Simulation summary

When double perovskite MnSr2TeO6(011) surface (P2_1/c, #14) is calculated with r²SCAN, the surface energy is 1.2 J/m².

When Bi4Pt3RhBa2 (P-4m2, #115) is calculated with r2SCAN+rVV10, the permittivity at 633 nm (ε1) is -0.65 and the permittivity at 633 nm (ε2) is 13.

When Zn3Au5Ag2 (C2/c, #15) is calculated with r²SCAN, the states at the Fermi level is 0.25 per eV per atom.

We ran r2SCAN+rVV10 on AgTl2BrCl3 (Amm2, #38) and found that its net magnetic moment is 0.0 μB per atom.

When CoRbF4 (P-1, #2) is calculated with r2SCAN+U, the bulk modulus is 25 GPa.

When SnCdPt6 (P4/mmm, #123) is calculated with r²SCAN, the mean Bader charge (Pt) is -0.34 e, the mean Bader charge (Cd) is 0.76 e and the mean Bader charge (Sn) is 1.27 e.

When HfCu2S3 (C2/m, #12) is calculated with r2SCAN + spin-orbit coupling, the valence spin splitting is 0.00 meV, the valence spin splitting coefficient α is 0.00 eV Å, the conduction spin splitting is 0.00 meV and the conduction spin splitting coefficient α is 0.00 eV Å.

We ran HSE06 on Zn2Pt6N (P4/mmm, #123) and found that its volume is 14 Å³ per atom.

When the 193Ir Mössbauer spectrum of La2Rh3Ir2B4 (Fmmm) is calculated with r²SCAN, the isomer shift against Ir metal (Ir) is 0.92 mm/s.

When In3Bi3S8 (R-3m, #166) is calculated with HSE06, the calculated band gap with spin-orbit coupling is 0.00 eV.

When an arsenic self-interstitial (As_i) in ordered InAs0.5P0.5 (I-42d, #122) is calculated with r2SCAN+rVV10 with HSE06 band edges, the unpaired electrons (charge +1) is 0.00 and the unpaired electrons (charge 0) is 1.

When Ba7SnB6O18(11-20) surface (R-3, #148) (outermost layer a half layer of Ba2O2, subsurface Ba, from the bulk band edges) is calculated with r²SCAN, the surface electron affinity is -0.5 eV.

When Na on Bi's site in BiNbO4 (Pnna) is calculated with r2SCAN, against HSE06's band edges, the defect's donor level, below the conduction-band bottom is 3.38 eV, the defect's acceptor level, above the valence-band top is 0.97 eV and the defect's deepest level, from the nearer band edge is 0.97 eV.

When Tl2CO3(001) surface (C2/m, #12) (19.2 Å thick film) is calculated with r²SCAN, the mean distance to the nearest neighbour is 1.742 Å, the distance between the film's outermost nuclei is 16.99 Å and the shortest distance between two atoms is 1.261 Å.

In experiments on Tl3B3Se10 (P-1), the volume is 24.92 Å³/atom (diffraction). When Tl3B3Se10 (P-1, #2) is calculated with r²SCAN, the volume is 26 Å³ per atom.

We ran r²SCAN on Mn12Zr2P7 (P-6, #174) and found that its largest spin moment within a sphere is 3.60 μB.

When Ag2Co2La5 (Cmce, #64) is calculated with r²SCAN, the states at the Fermi level per eV per atom of its element (La 5d) is 0.89, the states at the Fermi level per eV per atom of its element (La 4f) is 0.099, the states at the Fermi level per eV per atom of its element (Co 3d) is 0.45 and the states at the Fermi level per eV per atom of its element (Ag 4d) is 0.037.

When Al3PdHf3Si2 (P-62m, #189) is calculated with r²SCAN, the permittivity at 633 nm (ε1) is 4.6 and the permittivity at 633 nm (ε2) is 22.

Experimentally, InSb (F-43m) has a band gap of 0.18 eV (zincblende, 298 K). We ran HSE06 with spin-orbit coupling on zinc-blende InSb (F-43m) (on the r2SCAN+rVV10 structure) and found that its calculated least direct gap is 0.10 eV.

We ran r²SCAN on AlCdCuTe3(001) surface (C222, #21) and found that its surface energy is 0.3 J/m².

We ran HSE06 on KCoAu3C6N6 (P312, #149) and found that its electronic permittivity is 3.34, its refractive index is 1.83, its birefringence is 0.001, its reflectance below the gap is 0.086 and its electronic polarisability is 32.6 Å³ per formula unit.

We ran r²SCAN on Co2Yb3H12 (P-3m1, #164) and found that its wavelength (dip in reflectance) is 680 nm and its reflectance (dip in reflectance) is 9 %.

We ran HSE06 on a lanthanum–vacancy defect pair (LaCa–VCa) in CaF2 (Fm-3m, #225) (remark: the host may rearrange around La_Ca–v_Ca(+2); a lower state of La_Ca–v_Ca(+2) may be missing; shallow levels aren't counted) and found that its highest stable charge is 2 e.

We ran r²SCAN on Ga2Zn2Sr (I4/mmm, #139) and found that its plasma frequency is 6.56 eV, its rms Fermi velocity is 9.60 ×10⁵ m/s, its resistivity times mean free path is 11.4 ×10⁻¹⁶ Ω m², its lowest plasma frequency is 5.61 eV, its highest plasma frequency is 6.99 eV and its resistivity times mean free path along best axis is 10.1 ×10⁻¹⁶ Ω m².